cubic TiCo4Pt [F-43m, cubic] was studied in GGA-PBEsol, where its softest optical mode frequency at q = 0 (negative if unstable) equals 84.94 1/cm.
Within HSE06, the (001) surface of K2Y4Cu4Se9 [C2/m] (ending in Se over KCu, from the bulk band edges) is found to have a surface EA of 3.16 eV.
Within r2SCAN with HSE06 band edges, a Li interstitial (Li_i) in brookite TiO2 [Pbca, orthorhombic] (remark: further charges may be stable) is found to have a number of unpaired electrons in the +1 charge state of 0.00 and a number of unpaired electrons in the 0 charge state of 1.
monoclinic YAl7N8 [Cm, monoclinic] (at 300 kelvin) was studied in r²SCAN, where its cubic force at classical thermal amplitudes (% of harmonic) equals 12 and its percent 4-phonon contribution to τ⁻¹ of heat-carrying phonons equals 2.
Antisite Ti on the Sr sublattice (Ti_Sr) in cubic Sr6TiO8 [Fm-3m, cubic] was studied in r2SCAN with HSE06 band edges (remark: further charges may be stable), where its number of unpaired electrons in the +2 charge state equals 0.00, its number of unpaired electrons in the +1 charge state equals 1 and its number of unpaired electrons in the 0 charge state equals 2.
Within GGA-PBEsol, monoclinic Au2Ag3 [C2/m, monoclinic] is found to have a formation energy of -0.05 eV/atom.
Within r²SCAN, Ca2CuP2 [C2/m] is found to have a formation energy of -1.04 eV/atom.
tetragonal GaPSe4 [P-42c, tetragonal] was studied in r2SCAN with spin–orbit coupling, where its spin splitting of the valence band equals 0.00 meV and its conduction band spin-splitting energy equals 0.00 meV.
monoclinic MgV2O2F6 [C2, monoclinic] was studied in r2SCAN+U shifted to the HSE06 gap, where its refractive index at 589 nm for light polarized along a equals 1.57, its refractive index along c* at a wavelength of 589 nm equals 1.90 and its refractive index n along [010] at λ = 589 nm equals 1.91.
Within r²SCAN, trigonal Ag2TiF6 [P-31m, trigonal] (remark: has imaginary modes; without LO-TO splitting) is found to have a top zone-centre optical mode of 596 1/cm.
triclinic C12H9NO4 [P-1, triclinic] was studied in HSE06, where its computed Eg (direct) equals 3.87 eV and its computed fundamental gap including spin–orbit effects equals 3.85 eV.
Within rSCAN, Pd replacing Ag (Pd_Ag) (next to 9 Ag and 3 Al) in trigonal Ag2Cu3Al2 [P3m1, trigonal] (x_Pd = 25%) is found to have a density of states within about 0.4 eV of the Fermi energy of 0.259 states/eV per atom.
cubic Fe3Ge [Pm-3m, cubic] was studied in HSE06, where its density of states within about 0.2 eV of the Fermi energy equals 0.319 states/eV per atom, its spin polarization ratio near the Fermi energy equals -19.85 % and its maximum local spin moment equals 3.015 μ_B. Measurements on Fe3Ge (Pm-3m) find an ordered moment of 2.2 μB (for Fe, magnetization and Mossbauer spectroscopy).
tetragonal Mg3Pd2Ga [P4/mmm, tetragonal] was studied in r²SCAN, where its spectral position of the reflectivity minimum equals 670 nm and its reflectivity at the dip wavelength equals 71 %.
Within r²SCAN, Sc3Si5(11-20)/Si(001) interface with Te substituted for Si (1.12·10¹⁴ at./cm²) (remark: a lone dopant may differ; an idealized interface; this method failed its lab check) is found to have an n-type Schottky barrier height of 0.08 eV and a hole barrier height of 0.69 eV.
Within r²SCAN, rhombohedral Cs2RbMg3H9 [R-3m, rhombohedral] (uniaxially strained by -1% along [11-20]) is found to have a softest optical mode frequency at q = 0 (negative if unstable) of 57.01 1/cm.
Ti4MoCu3 [P4/mmm] (-2.4% uniaxial strain along [100], other dimensions held) was studied in EAM (force field), where its strain energy equals 4.412 meV/atom and its axial stress under uniaxial loading (tensile positive) equals -3.957 GPa.
Within r²SCAN, orthorhombic Np2O(PO4)2 [Cmce, orthorhombic] is found to have a hole effective mass along the b axis of 3.3 mₑ and an effective mass of holes in the a direction of 24 mₑ.
Within r2SCAN+rVV10, bixbyite-type Bi2O3 is found to have a cell volume per atom of 17.0 A^3/atom. In the lab, Bi2O3 (P-421c) shows a volume of 16.88 Å³/atom (diffraction).
A S self-interstitial (S_i) in orthorhombic Cd3SeS2 [Fdd2, orthorhombic] was studied in r2SCAN+rVV10 with HSE06 band edges, where its spectral width of the emission at T = 300 K (e⁻ capture, initial q = +1) equals 0.35 eV.
Within r²SCAN, tetragonal Ta6WFe [I4/mmm, tetragonal] is found to have a worst-axis ρ0λ of 18.8 ×10⁻¹⁶ Ω m².
Within SCAN0, Se substituting for Te in Li2BaSiTe4 [I-42m] (1 in 16) is found to have a computed widest band gap in the vicinity of the Fermi level of 2.334 eV and a computed occupied-unoccupied gap of 2.334 eV.
monolayer PbI2 on graphite was studied in r2SCAN+rVV10, where its work of adhesion W_adh for rigid separation equals 0.219 J m-2, its contact work function equals 4.28 eV and its vacuum level shift on adding the 2D layer equals 0.0956 eV.
Within rVV10, α-MgCl2 [R-3m] (+1.8% shear strain between [1-100] and [11-20]) is found to have a softest optical mode frequency at q = 0 (negative if unstable) of 150.8 1/cm.
Within r2SCAN+rVV10 shifted to the HSE06 gap, hexagonal BI3 [P63/m, hexagonal] is found to have an optical absorption edge at 1 μm⁻¹ (direct transitions only) of 3.74 eV, a computed optical absorption onset relative to Eg of 0.19 eV, an optical absorption edge at 10 μm⁻¹ (direct transitions only) of 3.86 eV, a coefficient of direct absorption for 589 nm light of 0.00 per μm and an ideal PCE at 0.5 μm absorber thickness (direct transitions only) of 0.4 %.
Pt2In3 [P-3m1] was studied in r²SCAN, where its shear modulus equals 47 GPa and its Young's modulus equals 126 GPa.
Within r²SCAN, antifluorite Li2Se is found to have a ρ of 2.88 g/cm^3, an energy relative to the most stable decomposition products of -338 meV/atom and an E_coh of 3.32 eV/atom. As measured, Li2Se (Fm-3m) has a density of 2.91 g/cm³ and a cohesive energy of 3.34 eV per atom (heats of formation).
The 193Ir nuclear gamma resonance (NGR) spectrum of monoclinic Ba6IrP2Br3 [C2/m, monoclinic] was studied in r2SCAN+rVV10, where its iridium isomer shift referenced to metallic iridium equals 3.32 mm/s.
Within r2SCAN+rVV10, rhombohedral YScO2 [R-3m, rhombohedral] is found to have a shear modulus of 57 GPa and a Young's modulus of 149 GPa.
Within r²SCAN, SrIn2 [P63/mmc] is found to have a ρ of 5.90 g/cm^3, an energy relative to the most stable decomposition products of -103 meV/atom, an E_coh of 2.82 eV/atom and a N(EF) of 0.11 per eV per atom.
Within rev-vdW-DF2, Zr2S2SeTe [P3m1] is found to have a softest optical mode frequency at q = 0 (negative if unstable) of 26.00 1/cm.
Within HSE06, orthorhombic Cs2LiYBi2 [Ibam, orthorhombic] is found to have a computed bandgap energy of 1.40 eV.